Simulation summary

Nb3W3AlSn (R3) by optB86b-vdW -> ΔEf -0.05 eV/atom
Y2Ru2Zn2C (C2/m) by r²SCAN -> ΔEf -0.41 eV/atom
a-Al2O3 with a crystalline Mo3Ru overlayer, with 7 interfacial O atoms per nm² by r2SCAN with HSE06 band edges (remark: a learned potential made the glass; doubtful) -> barrier height ΦBp 3.549 eV
Sm3InS6 (Pnnm) by r²SCAN -> effective mass of electrons 0.56 m0
Na4TmSc3Se8 (R-3m) by r²SCAN -> ΔEf -1.88 eV/atom
Nb4AgGaC2 (P-6m2) by r²SCAN -> density of electronic states at εF 0.46 per eV per atom
AuGaSe2 (I-42m) by r2SCAN+rVV10 shifted to the HSE06 gap -> long-wavelength limit of the optical refractive index n∞ 2.72, ε∞ 7.42, RI at 589 nm 2.99, birefringence in the long-wavelength limit 0.089, birefringence at 589 nm 0.067, photon energy at which the direct absorption coefficient reaches 1 μm⁻¹ 2.71 eV
C3H4KN3OS3 (P-1) by r2SCAN+rVV10 -> 11 component of the elastic stiffness tensor in Voigt notation 20.4 GPa, 12 component of the elastic stiffness tensor in Voigt notation 13.1 GPa, 13 component of the elastic stiffness tensor in Voigt notation 11.8 GPa, 22 component of the elastic stiffness tensor in Voigt notation 51.3 GPa, 23 component of the elastic stiffness tensor in Voigt notation 13.1 GPa, 33 component of the elastic stiffness tensor in Voigt notation 36.6 GPa
C13H16N4O2 (P-1) by r2SCAN+rVV10 -> average QTAIM charge of C 0.36 e, average QTAIM charge of H 0.19 e, average QTAIM charge of O -1.25 e, average QTAIM charge of N -1.32 e
Co2FeGa (P4/mmm) by r²SCAN -> EFG Vzz (Ga) -1.84 ×10²¹ V/m², EFG asymmetry parameter η at the Ga site 0.00, modulus of the gallium nuclear quadrupole coupling e²Qq/h 7.59 MHz, highest NQR transition frequency for Ga 3.80 MHz
Cu6TaNbS8 (P-4m2), holes by HSE06+SOC -> absolute Seebeck coefficient S(T = 900 K) at doping level N = 1e+18 cm⁻³ 741 uV/K, absolute Seebeck coefficient S(T = 900 K) at doping level N = 1e+19 cm⁻³ 543 uV/K, absolute Seebeck coefficient S(T = 900 K) at doping level N = 1e+20 cm⁻³ 346 uV/K, absolute Seebeck coefficient S(T = 900 K) at doping level N = 1e+21 cm⁻³ 158 uV/K
MgCuAu4 (C2/m) by r²SCAN -> Cu 3d electron count per atom (filled states) 9.8, Cu 3d-band center vs. EF (occupied states) -2.52 eV, Au 5d electron count per atom (filled states) 9.8, Au 5d-band center vs. EF (occupied states) -4.67 eV
Bi6SnSe10 (R-3m) by r2SCAN+rVV10 -> rms thermal displacement of Bi atoms parallel to c at 298 K 0.131 Å, rms thermal displacement of Bi atoms normal to the c axis at 298 K 0.103 Å, rms thermal displacement of Sn atoms parallel to c at 298 K 0.138 Å, rms thermal displacement of Sn atoms normal to the c axis at 298 K 0.111 Å, rms thermal displacement of Se atoms parallel to c at 298 K 0.117 Å, rms thermal displacement of Se atoms normal to the c axis at 298 K 0.099 Å
Er3FeGe3 (Cmcm) by r²SCAN (remark: 4f moments left out) -> logarithmic volume derivative of the magnetic moment 0.52, B 91.3 GPa
NdTbS3 (Pnma) by Boltzmann equation in r2SCAN -> r2SCAN BTE coherent share of κ_lat at 300 K 7.55 %, κL anisotropy (max/min) at 300 K from the r²SCAN phonon BTE 2.25, lattice thermal conductivity along the least conductive direction at 300 K (BTE, r2SCAN) 1.82 W/(m K), average frequency-normalised phonon linewidth at 300 K (Boltzmann transport, r2SCAN) 2.05 %, κl,avg at T = 300 K (r²SCAN) 2.79 W/(m K)
Co2NbGa (Fm-3m) by PBEsol+DMFT at 600 K with a fixed double counting -> magnetic-ion character at the poorer band edge in DMFT, set to 0 if gapless or if a wide band determines the gap 0.00 %
Cs3Rb3ZnHg2Te3 (Imm2) by HSE06 (remark: doubtful: it includes the strain energy of another functional's geometry) -> energy relative to the composition-weighted average of CsRbHgTe and CsRbZnTe in their F-43m forms 0.007 meV per atom
full-Heusler Co2FeSi by r²SCAN -> largest atomic magnetic moment 3.10 Bohr magnetons, μ_0M_s 1.588 T, magnitude of the spin polarization at the Fermi level 70 %; vs expt.: ordered moment 2.6 μB (L2_1 full Heusler, for Fe, 300 K, XMCD at L2), saturation magnetisation 1.546 T (bulk)
CaPd3PtB (P6/mmm) by r²SCAN -> mean atomic volume 16.0 Å³/atom
Ru(10-10) [P63/mmc]/AuSn4(001) [Ccce] interface by r2SCAN+rVV10 -> ideal work of separation 3.22 J/m^2, minimum distance across the interface d_min 2.62 Å, Φ(Ru) − Φ(AuSn4) 0.591 eV
Ag2AlBO4 (I-4) by r²SCAN (remark: signs depend on the cell's orientation) -> piezoelectric strain tensor component d14 5.2 pC/N, piezoelectric strain tensor component d15 -5.9 pC/N, piezoelectric strain tensor component d31 -4.8 pC/N, piezoelectric strain tensor component d36 -0.4 pC/N
KSc2I6 (P-31m) by PET-OMat-S (machine-learned potential) -> ΔEf -1.39 eV/atom
AlPO4 (P21), electrons by r2SCAN+SOC -> absolute Seebeck coefficient S(T = 300 K) at doping level N = 1e+18 cm⁻³ -420 uV/K, absolute Seebeck coefficient S(T = 300 K) at doping level N = 1e+19 cm⁻³ -228 uV/K, absolute Seebeck coefficient S(T = 300 K) at doping level N = 1e+20 cm⁻³ -76 uV/K
Ga4P3As (R-3m) by PBEsol -> wavenumber of the lowest-lying optical phonon at the Brillouin zone centre (negative if imaginary) 51.88 cm⁻¹
YPt3(110) [Pm-3m]/Cu(110) [Fm-3m] interface, fit 3 by r2SCAN+rVV10 -> ideal work of separation 3.81 J/m^2, minimum distance across the interface d_min 2.34 Å, Φ(YPt3) − Φ(Cu) 0.301 eV
MnPt12Sb3 (P4/mmm) by r²SCAN -> abs(m_spin) on Mn (SOC) 4.22 Bohr magnetons
Y2Ni6Ga (C2/m) by r²SCAN -> Y 4d electron count per atom (filled states) 2.3, Y 4d-band center vs. EF (occupied states) -2.61 eV, Ni 3d electron count per atom (filled states) 8.9, Ni 3d-band center vs. EF (occupied states) -1.85 eV, Ga 4s electron count per atom (filled states) 1.2, Ga 4s-band center vs. EF (occupied states) -7.43 eV
La5MgS8 (I-4) by r²SCAN -> bare intraband plasma frequency ħω_p 1.38 eV, smallest principal value of unscreened ħω_p 1.11 eV, lowest bulk plasmon energy 15.59 eV, solar absorptivity of the opaque material 78 %, luminous transmittance of a 10 nm thick film 82 %, width of the photon-energy range with hyperbolic dispersion 0.00 eV
CsLiYCl5 (C2/c) by HSE06 -> theoretical smallest valence-to-conduction band separation at the same k-point 6.20 eV, theoretical Eg^SOC 6.20 eV
K3Sr2BiO6 (C2/m) by r²SCAN -> electron effective mass at 4° from the a axis 0.55 m0, electron effective mass along b 0.58 m0, me* (4° from c*) 0.62 m0
PrRhO3 (Pnma) by HSE06 (remark: 4f levels left out) -> theoretical energy band gap 2.20 eV
Ti3Fe2Ga (P4/mmm) by r²SCAN -> antiferromagnetic ordering temperature 751 K, MFA critical temperature Tc 1050 K, Weiss constant θ 1030 K